r2SCAN+rVV10 with HSE06 band edges predicts that a film of BiGaO3(100) [Pcca] on TaON(100) [P21/c], fit 2 has a VBM of BiGaO3 relative to TaON of -0.468 eV and a CBM of BiGaO3 relative to TaON of -0.604 eV.

r2SCAN shifted to the HSE06 gap gives monoclinic AsFeSe (P21) a long-wavelength index of refraction of 4.07, an electronic part of the relative permittivity (εel) of 16.6, a refractive index n (λ = 589 nm) of 5.03, a Δn (long-wavelength limit) of 0.125, a birefringence value (Δn) at λ = 589 nm of 0.759 and a direct absorption onset at α = 1 μm⁻¹ of 1.74 eV.

r²SCAN gives a random alloy of LuxSc1−xAg4 (x = 0.25) (I4/m) a mean nearest-neighbour Lu–Ag distance of 2.97 Å and a mean nearest-neighbour Sc–Ag distance of 2.94 Å.

r²SCAN gives hexagonal lanthanum dioxymonocyanamide (P63/mmc) a ⟨V_Bader⟩(La) of 19.5 Å3, a ⟨V_Bader⟩(C) of 8.4 Å3, a ⟨V_Bader⟩(O) of 15.0 Å3 and a ⟨V_Bader⟩(N) of 19.4 Å3.

r²SCAN predicts that rhombohedral SnTcF6 (tin technetium fluoride) (R-3) has a formation energy relative to the convex hull of 1 meV per atom, a cohesive energy of 4.27 eV/atom, a theoretical density of 4.24 g cm⁻³ and a formation energy per atom including spin-orbit coupling of -2.412 eV/atom.

r²SCAN predicts that tetragonal Ba-Pt-Ga compound BaPtGa3 (I4mm) has an interband ε2 at 0.5 eV of 49, an interband ε2 at 0.75 eV of 37, an interband ε2 at 1 eV of 32, an interband ε2 at 1.25 eV of 38, an interband ε2 at 1.5 eV of 32 and an interband ε2 at 2 eV of 15.

r2SCAN+rVV10 predicts that trigonal I7Ta3Te (P3m1) has an EFG tensor eigenvalue Vzz for Ta of -18.0 ×10²¹ V/m², an EFG asymmetry (Ta) of 0.07, an absolute value of the nuclear quadrupole coupling constant of tantalum of 1378 MHz, a highest zero-field quadrupole resonance frequency of the Ta nuclei of 295 MHz, an EFG tensor eigenvalue Vzz for Te of -0.32 ×10²¹ V/m² and an EFG asymmetry (Te) of 0.00.

r2SCAN+D3(BJ) predicts that P (P42/mnm) has an average volume per atom of 18.3 Å^3/atom. As measured, P (Cmce) has a volume of 19.03 Å³/atom (293 K, diffraction).